- BaNi2Si in R-3m, (10-10) surface, 11.6 Å film: r2SCAN+rVV10 specific surface energy 1.5 J m⁻²
- YPtZn in P6̄2m: r²SCAN interband part of Im ε(ω) at a photon energy of 0.5 eV 92, interband part of Im ε(ω) at a photon energy of 0.75 eV 67, interband part of Im ε(ω) at a photon energy of 1 eV 35, interband part of Im ε(ω) at a photon energy of 1.25 eV 22, interband part of Im ε(ω) at a photon energy of 1.5 eV 20, interband part of Im ε(ω) at a photon energy of 2 eV 14
- amorphous silicon magnesium strontium oxide (Mg/(Si+Mg+Sr) = 0.31, Sr/(Si+Mg+Sr) = 0.16): r2SCAN+rVV10 (remark: a learned potential made the glass) Cahill-Pohl minimum thermal conductivity at room temperature 1.0 W m-1 K-1, κ_min (Cahill-Pohl, high-T limit) 1.2 W m-1 K-1, longitudinal sound velocity v_l 5.76 km s⁻¹, transverse elastic wave velocity 3.17 km s⁻¹
- interface between Re and BP (110): r²SCAN areal energy density of the interface 1.86 J m⁻²
- WZnAl₂ in I4/mmm: r²SCAN net spin moment 0.0 μB/atom
- SrMn2(PO4)2 in P-1: r2SCAN+U average atomic basin volume of strontium from Bader analysis 17.1 Å^3, average atomic basin volume of manganese from Bader analysis 11.0 Å^3, average atomic basin volume of phosphorus from Bader analysis 2.8 Å^3, average atomic basin volume of oxygen from Bader analysis 15.6 Å^3
- K₂NaOCl in Amm2: r2SCAN+rVV10 hole effective mass along b 1.4 mₑ, hole effective mass along c 1.4 mₑ
- Nd₄O₄Se₃ in Amm2: r²SCAN (remark: signs depend on the cell's orientation) NLO coefficient d31 -41.8 pm/V, NLO coefficient d33 -2.31 pm/V, NLO coefficient d32 -0.06 pm/V
- Rh₅InGa₄ in P4/mmm: r²SCAN average Bader charge of Rh -0.67 e, average Bader charge of In 0.63 e, average Bader charge of Ga 0.68 e
- BaIn₂As₂ in P2/m, T = 300 K: r2SCAN+rVV10 third-order force as a percentage of the second-order force for classical thermal displacements 20, four-phonon percentage of the total scattering rate of heat-carrying phonons 7, percentage contribution of tunneling to thermal conductivity 5
- CsMn₃O₆ in C2/m: r2SCAN+U average electron effective mass 3.60 mₑ
- Ti₄GeSi₇ in P1̄, isolated In solute atom: r²SCAN (remark: it replaces Si) solution energy at the solubility limit 1.07 eV, misfit volume ΔV 9.5 Å³ per solute atom
- SrCO3 in R3m, +1% uniaxial strain along [1-100]: r²SCAN unit-cell parameter a 5.168 angstrom, lattice constant c 8.379 angstrom, ρ 3.818 g/cm³, mean NN distance 1.539 angstrom, smallest first-neighbour distance of strontium 2.552 angstrom, maximum first-shell bond length around strontium 2.738 angstrom; vs measured: unstrained SrCO3 (Pnma): density = 3.7 g/cm³ (288 to 298 K)
- Fm3̄m HfO₂ (111)/P4₂/mnm MgF₂ (100) heterojunction: r2SCAN+rVV10 with HSE06 band edges ΔE_v (film relative to the substrate) 3.06 eV, ΔE_c (film relative to the substrate) -1.14 eV
- W₂C in P3̄1m, Cr_W, substituted fraction x = 1/18: HSE ΔE_sub 1.2 eV
- Sr₃N₂ in R3̄, T = 300 K: r²SCAN ω at 50% κ_ph accumulation 48 cm⁻¹, ω at 90% κ_ph accumulation 111 cm⁻¹
- Pa5Hf in C2/m: r²SCAN volume 24 Å³ per atom
- Gd15CuO24 in R-3: r²SCAN ρ 7.58 g/cm³, energy relative to the most stable decomposition products 49 meV/atom, atomization energy per atom 6.80 eV per atom
- (NH₄)₂Cu₂P₆O₁₈·8H₂O in P1̄: r2SCAN+rVV10 energy above hull (E_hull) 20 meV/atom, atomization energy per atom 4.26 eV per atom, ρ 2.39 g/cm³
- Mn₂MoO₆ in Pbcn: HSE calculated bandgap 0.0 eV
- wurtzite-derived Mg₂PN₃: r2SCAN+rVV10 volume 11 Å³ per atom; vs measured: volume = 10.87 Å³/atom (diffraction)
- C15H18ClNO2 in P-1: r2SCAN+rVV10 m*_DOS (electrons) 7.4 mₑ, N_c at room temperature 5e+20 cm⁻³, energy separation between the two lowest conduction bands 0.00 eV, effective mass of holes 18 mₑ, valence band DOS mass 13 mₑ, effective DOS N_v (T = 300 K) 1.2e+21 cm⁻³
- TlUF₆ in Fm3̄m: r2SCAN+U μ_U 0.88 μ_B
- Ga4VO8 in C2/m: r2SCAN+U saturation magnetisation μ_0M_s 0.081 T
- Sr2LaAlO5 in C2: HSE net spin moment 0.0 μB/atom
- Mg₂In₂Se₅ in P3̄m1, Se_In: r2SCAN+rVV10 with HSE06 band edges zero-phonon line for electron capture in charge state 0 0.55 eV, lattice reorganization energy λ (e⁻ capture, initial q = 0) 0.57 eV, average vibrational quantum for electron capture by a centre of charge 0 21 meV, Huang–Rhys factor (lower bound) for electron capture in the 0 charge state 27.1, classical electron capture barrier for charge state 0 0.00 eV
- ScMo₂AlIn₃ in Fmm2: r²SCAN v_t (polycrystal) 2.896 km s⁻¹, elastic Debye temperature θ_D 359.3 K
- C₇H₅ONS in P2₁: r2SCAN+rVV10 shifted to the HSE06 gap refractive index at 589 nm in a direction 38° from the a axis 1.57, RI at 589 nm (along b) 1.94, refractive index at 36° from [001] at a wavelength of 589 nm 2.36
- CaAlGe in P6̄m2: r²SCAN T_lum (film thickness 10 nm) 42 %, bandwidth of hyperbolic dispersion 0.12 eV, mean imaginary dielectric constant ε₂ due to interband transitions at wavelengths of 800 to 2500 nm 8.4
- CaY₈ in I4/mmm: r²SCAN ρ 4.00 g/cm³
- LaAg₂CuF₈ in P1̄: r2SCAN+U spin polarization at the Fermi level 100 %
- LaCuAu in P6̄m2: r²SCAN bare Drude plasma energy 4.95 eV, smallest eigenvalue of the unscreened plasma frequency tensor 4.18 eV, energy of the lowest plasmon mode 11.54 eV, negative of the ratio of the real to the imaginary part of the permittivity at 633 nm 1.5, opaque-surface solar absorptance α_sol 34 %, T_lum (film thickness 10 nm) 51 %